Within PBEsol, CuF2 (Pna21) is found to have a width W of the frontier d bands of 2.59 eV, a strongest hopping in the frontier d bands of 0.308 eV, a dimensions in which the strong hoppings join the ions of 3 and a spread of the frontier d orbitals' levels of 1.20 eV. Within r2SCAN, KAsH2 (Imm2) is found to have a static dielectric constant of 5.9. Within at 0 K, r2SCAN, TaKSiO5 (Cm, monoclinic) is found to have a largest clamped Pockels coefficient r of 38.42 pm/V, a clamped n³r in the best direction of 258.9 pm/V and a largest clamped n³r over the permittivity along the field of 10.89 pm/V. Within r2SCAN+U, GaCr2WO8 (Imm2) (remark: the magnetic order is undecided) is found to have a largest atomic moment of 2.28 μB, a magnetisation of 0.48 T and a lead of parallel spins over the best other order of 0.0 meV per magnetic atom. Within HSE06, Y4Ge3SiO14 (R-3m, rhombohedral) is found to have a theoretical band gap of 5.39 eV. Sn4LiCs3 (P-1, triclinic) was studied in r2SCAN, where its density equals 4.06 g/cm³, its energy above competing phases equals 39 meV/atom and its cohesive energy equals 2.46 eV/atom. NaSbF6 (Fm-3m) (at 2.5 GPa) was studied in PBE0@PBE, where its theoretical band gap equals 8.64 eV. Within PBEsol, Ti2Ga (P63/mmc) (-3% biaxial strain in the (0001) plane) is found to have a theoretical band gap of 0.00 eV. PtSeS (P3m1, trigonal) was studied in r2SCAN+rVV10, where its volume equals 19.8 Å³ per atom. Rb2PtP2 (Cmcm) was studied in HSE06, where its theoretical least direct gap equals 1.69 eV. ZrCsBO4 (P-62m, hexagonal) (temperature: 300) was studied in Boltzmann equation in PET-MAD, on a structure that the potential relaxed and DFT didn't, where its mean lattice thermal conductivity at 300 K by the Boltzmann equation in a learned potential equals 4.29 W/(m K), its lattice thermal conductivity in its best direction at 300 K by the Boltzmann equation in a learned potential equals 6.82 W/(m K), its lattice thermal conductivity in its worst direction at 300 K by the Boltzmann equation in a learned potential equals 3.02 W/(m K), its ratio of the best direction's lattice thermal conductivity to the worst's at 300 K by the Boltzmann equation in a learned potential equals 2.26, its mean lattice thermal conductivity with one isotope of each element at 300 K by the Boltzmann equation in a learned potential equals 4.34 W/(m K) and its mean width of the phonons, as a share of their frequency, at 300 K by the Boltzmann equation in a learned potential equals 2.1 %. Within PBE, Cu2Mn3O8 (C2/m) is found to have a largest atomic moment of 2.39 μB, a magnetisation of 0.61 T, a size of the spin polarisation at Fermi level of 100 % and a lead of parallel spins over the best other order of 12 meV per magnetic atom. Within PBE, InZn2LaAs (P4/nmm, tetragonal) is found to have a density of states within about 0.2 eV of the Fermi level of 0.397 states/eV per atom. Within r2SCAN+rVV10, In3Te4 (R-3m, rhombohedral) is found to have a width of the hyperbolic range of photon energy of 0.40 eV, a chroma C* of 7, a lightness L* of 71, a redness a* of 0.00, a yellowness b* of -7 and a least plasma energy over polarisations of 1.61 eV. Within HSE06, MnKSb (Cmcm, orthorhombic) is found to have a theoretical band gap of 1.60 eV. CdSiP2O8 (C2/m, monoclinic) (temperature: 300) was studied in Boltzmann equation in PET-MAD (on a structure that the potential relaxed and DFT didn't), where its mean lattice thermal conductivity at 300 K by the Boltzmann equation in a learned potential equals 4.10 W/(m K), its lattice thermal conductivity in its best direction at 300 K by the Boltzmann equation in a learned potential equals 6.80 W/(m K), its lattice thermal conductivity in its worst direction at 300 K by the Boltzmann equation in a learned potential equals 1.70 W/(m K), its ratio of the best direction's lattice thermal conductivity to the worst's at 300 K by the Boltzmann equation in a learned potential equals 4.07, its mean lattice thermal conductivity with one isotope of each element at 300 K by the Boltzmann equation in a learned potential equals 4.10 W/(m K) and its mean width of the phonons, as a share of their frequency, at 300 K by the Boltzmann equation in a learned potential equals 2.9 %. Al2NP (P-6m2) was studied in rVV10, where its hole mass (harmonic mean over directions) equals 1.388 m_e. Li2CN2 (I4/mmm) was studied in derived from r2SCAN and from AFQMC on cohesion (with the RPA's size correction), where its cohesive energy by AFQMC per volume equals 0.414 eV/Å³. Within PBEsol, wurtzite BeTe is found to have a lowest optical phonon at the zone centre (negative if imaginary) of 65.59 cm⁻¹, a mean lattice thermal conductivity at 300 K of 67.80 W/(m K), a lattice thermal conductivity across the c axis at 300 K of 69.45 W/(m K), a lattice thermal conductivity along the c axis at 300 K of 64.49 W/(m K) and a mean lattice thermal conductivity at 300 K with a single isotope of each element of 132.1 W/(m K). Within HSE06, NaYTiO4 (P4/nmm) is found to have a theoretical band gap of 3.57 eV. Within phonons alone in PBEsol, at 300 K, Al3CuMg3Si2 (P-62m, hexagonal) is found to have a mean free path of electrons at 300 K of 10.1 nm. Within PBEsol+DMFT at 600 K, paramagnetic, Ru2ZnO4 (Fd-3m, cubic) (double counting: following, kelvin: 600) is found to have a paramagnet's gap by DMFT of 0.0 eV, a mass enhancement by DMFT of 2.1, an electronic heat capacity coefficient γ by DMFT, per formula unit of 78.1 mJ/(mol K²), a paramagnet's largest lasting local moment along one axis by DMFT of 0.7 μB and a largest instantaneous local moment along one axis by DMFT of 1.39 μB. Cs2GeO3 (C2/m, monoclinic) was studied in r2SCAN+rVV10, where its volume equals 21.6 Å³ per atom. Measurements on Cs2GeO3 (P21/c) find a volume of 22.51 Å³/atom (diffraction). Within r2SCAN+rVV10, ScNa3F6 (P2_1/c, monoclinic) (remark: without LO-TO splitting) is found to have a highest zone-center phonon of 523 cm⁻¹.